Q: What does r2SCAN give for Ti₂HfO [Cmmm, orthorhombic]?
A: The enthalpy of formation is -1.59 eV per atom.

Task: estimate the r2SCAN+U result for SnFe₂Sr₃O₉ [P3̄m1, trigonal].
Answer: Sr 4d partial density of states at the Fermi level per eV per Sr atom 0.002, Fe 3d partial density of states at the Fermi level per eV per Fe atom 0.10, Sn 5s partial density of states at the Fermi level per eV per Sn atom 0.004, Sn 5p partial density of states at the Fermi level per eV per Sn atom 0.009 and O 2p partial density of states at the Fermi level per eV per O atom 0.13

Q: What does r2SCAN+U give for Cu₃K₄Cl₁₀ [I4/mmm, tetragonal]?
A: The Cu–Cl nearest-neighbor distance is 2.33 Å and the K–Cl nearest-neighbor distance is 3.15 Å.

Task: estimate the r2SCAN result for CaZrNb2O8 [I-4m2].
Answer: median optical transition energy 8.083 eV

When RhNdO3 (Pnma) is measured, the volume is 12.01 Å³/atom (294 K, diffraction).
Task: estimate the r2SCAN result for perovskite RhNdO₃ [Pnma, orthorhombic].
Answer: V/N 12.2 Å³/atom

Task: estimate the r2SCAN+rVV10 result for C₁₄H₉Cu₂N₅S₂ [P1̄, triclinic].
Answer: elastic constant C45 0.8 GPa, elastic constant C46 -1.8 GPa and elastic constant C56 -5.3 GPa

Q: What does r2SCAN+U give for BaCoOsO6 [P312] (at 300 K)?
A: The lattice contribution to the thermal conductivity along a within one grain of size 100 nm is 5.0 W/(m K), the κL along b in a single 100 nm grain is 5.0 W/(m K) and the intragranular κ_lat along the c axis (grain size 100 nm) is 2.3 W/(m K).

Q: What does r2SCAN+rVV10 with HSE06 band edges give for the trigonal TiTe₂(0001)/cubic ScAuSn(110) interface (remark: this method failed a lab check: a barrier's change between two metals on one substrate)?
A: The Ec − EF at the interface is 0.122 eV and the EF − Ev at the interface is 0.0338 eV.

Q: What does DD-r2SCANH give for NiSrH₆ [R3̄m, rhombohedral]?
A: The computed band-gap energy is 3.83 eV.

Task: estimate the PBEsol result for InCu₃P₂O₈ [C2/m, monoclinic].
Answer: V/N 11.4 Å³/atom

Task: estimate the rev-vdW-DF2 result for Ge₃Bi₂Te₆ [R3m, rhombohedral].
Answer: electronic DOS in a window of about ±0.4 eV centered on the Fermi energy 0.228 states/eV per atom

Task: estimate the TPSSh result for Fe₂As₂N₃Br₃ [P1, triclinic] (lattice fixed to that of Fe₂P₂N₃Br₃).
Answer: net magnetization 0.00 μB/atom

Q: What does r2SCAN give for Rb2Mg(SeO4)2·6H2O [P21/c]?
A: The Pugh's ratio B/G is 2.69, the vl is 3.73 km/s, the shear sound velocity is 1.86 km/s, the mean sound velocity vm is 2.09 km/s, the θD is 275 K and the minimum lattice thermal conductivity is 0.81 W/(m K).

Q: What does r2SCAN give for CaBa₃Si₂ [Ibam, orthorhombic]?
A: The bulk modulus B0 is 22 GPa.

Task: estimate the r2SCAN+rVV10 result for Fm-3m Cu(100) on I41/amd YSi2(001).
Answer: ideal work of separation (W_sep) 2.73 J/m², shortest interfacial contact distance 2.22 Å and contact potential difference Φ(Cu) − Φ(YSi₂) 0.0445 eV

Q: What does r2SCAN give for MnMoSc [Imma, orthorhombic]?
A: The V/N is 16.9 Å³/atom.

Task: estimate the r2SCAN result for Pb2BiVO6 [Pnma].
Answer: lead 6s occupation number per atom 1.8, centre of gravity of the occupied Pb 6s states with respect to the top of the valence band -5.38 eV, lead 6p occupation number per atom 1.0, centre of gravity of the occupied Pb 6p states with respect to the top of the valence band -2.75 eV, bismuth 6s occupation number per atom 1.8 and centre of gravity of the occupied Bi 6s states with respect to the top of the valence band -8.12 eV

Q: What does r2SCAN+rVV10 give for non-crystalline Te-Ga (12 at.% Ga, balance Te) (remark: a learned potential made the glass; this method failed its lab check; its conductivities tend to be low)?
A: The harmonic (Allen-Feldman) thermal conductivity at 100 K is 0.127 W/(m K), the harmonic (Allen-Feldman) thermal conductivity at 150 K is 0.131 W/(m K), the harmonic (Allen-Feldman) thermal conductivity at 200 K is 0.133 W/(m K), the harmonic (Allen-Feldman) thermal conductivity at 250 K is 0.133 W/(m K), the harmonic (Allen-Feldman) thermal conductivity at 400 K is 0.134 W/(m K) and the harmonic (Allen-Feldman) thermal conductivity at 500 K is 0.134 W/(m K).

Task: estimate the r2SCAN result for In₆NbTi₅ [Immm, orthorhombic].
Answer: G 59.5 GPa, elastic modulus (E) 149 GPa, Poisson's ratio (μ) 0.25, crystallographic density Dx 7.37 g/cc, B 100 GPa and universal elastic anisotropy (AU) 0.85

When CaO2 (I4/mmm) is measured, the formation enthalpy is -654.82 kJ/mol (298 K).
Task: estimate the RPA@r2SCAN result for CaO₂ [Immm, orthorhombic].
Answer: enthalpy of formation -2.20 eV per atom

Task: estimate the r2SCAN+rVV10 result for the 1L antimonene/Tl(0001) interface.
Answer: unrelaxed work of separation W_sep 0.498 J/m², sheet-to-surface distance 3.06 Å and work function Φ of the contact 3.61 eV

Task: estimate the r2SCAN with HSE06 band edges result for a vacancy on the gallium sublattice (V_Ga) in GaIn₂Cu₃Se₆ [C2, monoclinic].
Answer: (-1/-2) defect level above the top of the valence band 0.34 eV, (-1/-2) defect level below the bottom of the conduction band 0.61 eV, (-2/-3) defect level above the top of the valence band 0.60 eV and (-2/-3) defect level below the bottom of the conduction band 0.35 eV

Task: estimate the r2SCAN result for PtPd₃Ge₄ [Pm, monoclinic].
Answer: average Bader charge of Pd -0.34 e, average Bader charge of Pt -0.73 e and average Bader charge of Ge 0.44 e

Q: What does r2SCAN with spin–orbit coupling give for RhFeSrO₆ [P312, trigonal]?
A: The orbital moment of O for c-axis magnetisation is 0.003 μ_B, the Rh orbital magnetic moment (spin quantization axis along [110]) is 0.072 μ_B and the O orbital magnetic moment (spin quantization axis along [110]) is 0.004 μ_B.